Computed values

We ran r2SCAN+U+rVV10 on FeAgLiBr5 (space group C2/c) and found that its largest sphere-integrated spin magnetisation is 3.86 Bohr magnetons. We ran r2SCAN+U on Ca2ZrMoO6 (space group P-1) and found that its largest sphere-integrated spin magnetisation is 1.08 Bohr magnetons. When Pt3PdV2 (space group Pmm2) is calculated with r²SCAN, the largest sphere-integrated spin magnetisation is 1.22 Bohr magnetons. When FeCuSr2O3S (space group P4/nmm) is calculated with r²SCAN, the largest sphere-integrated spin magnetisation is 3.61 Bohr magnetons. Measurements on it find an ordered moment of 3.42 μB (for Fe, 1.5 K, neutron powder diffraction).